Computed values

Task: estimate the r2SCAN with spin–orbit coupling result for holes in Ba4InSbO8 (#65).
Answer: thermoelectric power at 300 K and a carrier density of 1e+18 cm⁻³ 723 μV/K, thermoelectric power at 300 K and a carrier density of 1e+19 cm⁻³ 525 μV/K, thermoelectric power at 300 K and a carrier density of 1e+20 cm⁻³ 328 μV/K and thermoelectric power at 300 K and a carrier density of 1e+21 cm⁻³ 140 μV/K

Task: estimate the DFT-r2SCAN result for Sr2SSe (#123).
Answer: lattice constant a 4.360 angstrom, unit cell dimension c 6.167 angstrom, crystallographic density Dx 4.055 g cm⁻³, average nearest-neighbor distance 3.083 angstrom and shortest Sr nearest-neighbor distance 3.083 angstrom

Q: What does r2SCAN+rVV10 give for TlIn5I6 (#12)?
A: The energy above the ground-state hull is 55 meV/atom, the atomization energy per atom is 2.53 eV/atom, the crystallographic density Dx is 5.20 g cm⁻³ and the heat of formation with spin-orbit effects included is -0.473 eV/atom.

Q: What does r2SCAN+rVV10 give for ω-niobium (#191)?
A: The D(E) averaged from about 0.2 eV below to about 0.2 eV above EF is 0.961 states/eV per atom and the mean magnitude of the group velocity on the Fermi surface is 4.654 10⁵ m/s.

Task: estimate the r2SCAN+U+rVV10 result for MnCrI4 (#12).
Answer: m*e (∥ layers) 0.82 m₀, n-type DOS effective mass 0.56 m₀, conduction-band effective DOS at 300 K 1.1e+19 cm^-3, separation between the lowest conduction band and the next one of the same spin 1.59 eV, energy offset to the CBM of the other spin channel 1.63 eV and effective mass of a hole (m*h) 0.94 m₀

Task: estimate the DFT-r2SCAN result for the 119Sn nuclear gamma resonance (NGR) spectrum of Sc6PdSn2 (#189).
Answer: Sn IS vs. CaSnO3 or SnO2 1.80 mm/s, quadrupole splitting ΔEQ of Sn -1.29 mm/s, EFG tensor eigenvalue Vzz for Sn 15.6 ×10²¹ V/m² and EFG asymmetry (Sn) 0.00

Task: estimate the r2SCAN with spin–orbit coupling result for HfCo4Zn8 (I4/mmm).
Answer: mL(Co) with spins along the c direction 0.073 μ_B and cobalt orbital moment m_orb for S ∥ a 0.072 μ_B

Q: What does HSE06 with spin–orbit coupling give for Li7Ge2 (Cmmm)?
A: The ratio of a-axis electrical conductivity to relaxation time at 300 K without doping is 98 ×10¹⁸ per Ω m s, the ratio of a-axis electrical conductivity to relaxation time at 600 K without doping is 97 ×10¹⁸ per Ω m s, the ratio of a-axis electrical conductivity to relaxation time at 900 K without doping is 95 ×10¹⁸ per Ω m s, the b-axis electrical conductivity per relaxation time σ/τ of the undoped material at 300 K is 26 ×10¹⁸ per Ω m s, the b-axis electrical conductivity per relaxation time σ/τ of the undoped material at 600 K is 26 ×10¹⁸ per Ω m s and the b-axis electrical conductivity per relaxation time σ/τ of the undoped material at 900 K is 27 ×10¹⁸ per Ω m s.

Task: estimate the DFT (LDA) result for Hf3Te (#82).
Answer: D(E) averaged from about 0.4 eV below to about 0.4 eV above EF 0.694 states/eV per atom

Q: What does r2SCAN with spin–orbit coupling give for holes in TlMo3Te3 (#176) (remark: The undoped crystal's own electrons and holes change the coefficient by 10 μV/K or more up to 10²⁰ per cm³ at 300 K, up to 10²⁰ at 600 K and up to 10²⁰ at 900 K, and the second set's often at heavier doping and lower temperature too. Those values, of which some even have their sign reversed, hang on the overlap, and on giving electrons and holes the same relaxation time. r2SCAN can close a real gap. HSE06 gives these bands no gap)?
A: The thermoelectric power at 900 K and a carrier density of 1e+18 cm⁻³ is -2 μV/K, the thermoelectric power at 900 K and a carrier density of 1e+19 cm⁻³ is -2 μV/K, the thermoelectric power at 900 K and a carrier density of 1e+20 cm⁻³ is -2 μV/K and the thermoelectric power at 900 K and a carrier density of 1e+21 cm⁻³ is -24 μV/K.

Task: estimate the r2SCAN+rVV10 result for 3R-TaSe2 (R3m).
Answer: centroid of the phonon DOS 163 1/cm, Debye temperature ΘD based on the mean phonon frequency ⟨ω⟩ 312 K, width of the largest phonon bandgap 13 1/cm, phonon zero-point energy EZP 30.2 meV/atom and constant-volume specific heat capacity at 298 K 0.208 J/(g K)
As measured, TaSe2 (1T, commensurate CDW (star-of-David), triclinic AC stacking, P-1) has a Debye temperature of 206 K (single crystal, calorimetric, specific heat).

Q: What does HISS give for Ti3NbMoAl (#139)?
A: The lowest Γ-point phonon frequency excluding acoustic modes (imaginary reported as negative) is -200.5 1/cm.

Task: estimate the r2SCAN with spin–orbit coupling result for electrons in tetragonal Na3PS4 (P-421c).
Answer: thermoelectric power at 900 K and a carrier density of 1e+18 cm⁻³ -579 μV/K, thermoelectric power at 900 K and a carrier density of 1e+19 cm⁻³ -382 μV/K, thermoelectric power at 900 K and a carrier density of 1e+20 cm⁻³ -194 μV/K and thermoelectric power at 900 K and a carrier density of 1e+21 cm⁻³ -66 μV/K

Q: What does DFT-r2SCAN give for rhodium tetrafluoride (#43) (600 K)?
A: The wavenumber below which modes carry 50% of the heat in a polycrystal with 100 nm grains is 53 1/cm and the wavenumber below which modes carry 90% of the heat in a polycrystal with 100 nm grains is 123 1/cm.

Task: estimate the r2SCAN+rVV10 result for a-Al0.8La0.2O1.5 (remark: a learned potential made the glass).
Answer: ε∞ 3.11 and relative permittivity εr (static) 12.0

Task: estimate the DFT-r2SCAN result for terlinguaite (Hg2OCl).
Answer: energy above the ground-state hull 4 meV/atom, atomization energy per atom 1.82 eV/atom, crystallographic density Dx 9.05 g cm⁻³ and heat of formation with spin-orbit effects included -0.556 eV/atom
In experiments on it, the density is 9.31 g/cm³ (terlinguaite, X-ray).

Task: estimate the DFT-r2SCAN result for Ca2MnNi4Ge3 (#115).
Answer: enthalpy of formation -0.5 eV/atom

Q: What does DFT-r2SCAN give for the (001) face of SrCo2Ge2 (#139) (outermost layer a half layer of Sr, subsurface Ge)?
A: The tensile surface stress τ averaged over in-plane directions is 0.9 N/m.

Task: estimate the r2SCAN+rVV10 result for KAgZrTe3 (#11).
Answer: electron effective mass 0.59 m₀

Task: estimate the r2SCAN+rVV10 result for Ge3Sb2O9 (#176).
Answer: C11 105 GPa, C12 12.4 GPa, C13 27.1 GPa, C33 61.7 GPa and C44 23.1 GPa

Q: What does DFT-r2SCAN give for Au5Ga2Bi2 (#2)?
A: The total DOS at the Fermi energy calculated with SOC is 0.42 per eV per atom.

Q: What does HSEsol give for Mg2YSi2 (#123) (-0.8% equibiaxial strain in (001))?
A: The lowest Γ-point phonon frequency excluding acoustic modes (imaginary reported as negative) is 156.3 1/cm.

Q: What does r2SCAN+rVV10 give for the (001) face of chalcostibite copper antimony disulfide (outermost layer CuS, subsurface S, from the bulk band edges)?
A: The surface ionization potential (IP) is 5.3 eV.
When CuSbS2 (Pnma) is measured, the surface ionisation energy is 4.98 eV (XPS).

Q: What does DFT-r2SCAN give for TiTa14Nb (#65)?
A: The free-carrier plasma frequency is 6.33 eV, the r.m.s. Fermi speed is 4.73 ×10⁵ m/s, the product of resistivity and mean free path is 6.26 ×10⁻¹⁶ Ω m², the minimum plasma frequency is 5.77 eV, the Drude plasma energy (maximum over directions) is 7.22 eV and the ρλ product along the best axis is 4.79 ×10⁻¹⁶ Ω m².